{"compound": "intermetallic Pd₄Sn₃", "space_group": "I4/mmm", "method": "r²SCAN", "resistivity times mean free path along worst axis [×10⁻¹⁶ Ω m²]": 29.7}
{"compound": "intermetallic PtCoAl", "space_group": "Pnma", "method": "PBEsol", "Poisson's ratio (Hill average)": 0.320, "longitudinal speed of sound in a polycrystal [km/s]": 4.993, "transverse speed of sound in a polycrystal [km/s]": 2.571, "elastic Debye temperature [K]": 364.8}
{"compound": "MnMoF₆ (manganese molybdenum fluoride)", "space_group": "P1̄", "method": "r2SCAN+U", "net magnetic moment [μB per atom]": 0.00}
{"compound": "Y2Ag5Al5", "space_group": "Pmmm", "method": "r²SCAN", "unscreened plasma energy of free electrons [eV]": 4.72, "least unscreened plasma energy over polarisations [eV]": 4.42, "lowest plasmon [eV]": 12.19, "sunlight absorbed by an opaque piece [%]": 43, "daylight through a 10 nm film [%]": 20, "width of hyperbolic range [eV]": 0.00}
{"compound": "VS₂ (vanadium sulfide)", "space_group": "R3m", "method": "r2SCAN+rVV10", "elastic constant (C11) [GPa]": 184, "elastic constant (C12) [GPa]": 54.9, "elastic constant (C44) [GPa]": 12.5, "elastic constant (C14) [GPa]": 2.7}
{"compound": "KCoNp₂S₄ (potassium cobalt neptunium sulfide)", "space_group": "Cmcm", "method": "r2SCAN shifted to the HSE06 gap", "theoretical onset above band gap [eV]": 0.10, "onset of direct absorption at 10 per μm [eV]": 1.48, "direct absorption at 589 nm [per μm]": 23, "efficiency of an ideal solar cell 0.5 μm thick by direct absorption [%]": 30.2}
{"compound": "Gd₂OSe₂", "space_group": "Pnma", "system": "evaluated at temperature T = 300 K", "method": "r²SCAN", "median free path (heat carriers) [nm]": 24, "median speed (heat carriers) [km/s]": 1.9, "median lifetime (heat carriers) [ps]": 12}
{"compound": "orthorhombic GeS", "system": "[001] axis strained uniaxially by -1.6%", "method": "r2SCAN+rVV10", "lattice constant a [Å]": 10.58, "lattice constant b [Å]": 3.629, "lattice constant c [Å]": 4.350, "density [g/cm³]": 4.162, "mean distance to the nearest neighbour [Å]": 2.428, "shortest distance from S to its first shell of neighbours [Å]": 2.428, "measured": "GeS (Pnma): a = 10.47, b = 3.641, c = 4.297 Å (diffraction, on the paper's own axes); unstrained GeS (orthorhombic, Pnma): density 4.24 g/cm³ (single crystal, calculated from X-ray cell)"}